Formula & Symmetry & Functional & Result & experimental value \\
\hline
CdSb2 & I4_122, tetragonal & r²SCAN+rVV10 & highest mode slope 2.7 cm-1/GPa; highest mode Gruneisen parameter 0.54; least Gruneisen parameter of modes from 50 cm-1 -0.9; bulk modulus 36 GPa & - \\
Ni3FeSe4 & P-43m & r2SCAN meta-GGA & highest mode slope 2.9 cm-1/GPa; highest mode Gruneisen parameter 0.45; least Gruneisen parameter of modes from 50 cm-1 -0.19; bulk modulus 45 GPa & - \\
Sc4BiS2 & Cmcm, orthorhombic & r2SCAN meta-GGA & highest mode slope 7.3 cm-1/GPa; highest mode Gruneisen parameter 1.64; least Gruneisen parameter of modes from 50 cm-1 0.3; bulk modulus 87 GPa & - \\
brannerite-type zinc metavanadate & - & r2SCAN meta-GGA & highest mode slope -12.0 cm-1/GPa; highest mode Gruneisen parameter -0.39; bulk modulus 31 GPa & bulk modulus = 129 GPa (monoclinic ambient phase, 300 K, high-pressure synchrotron powder XRD) \\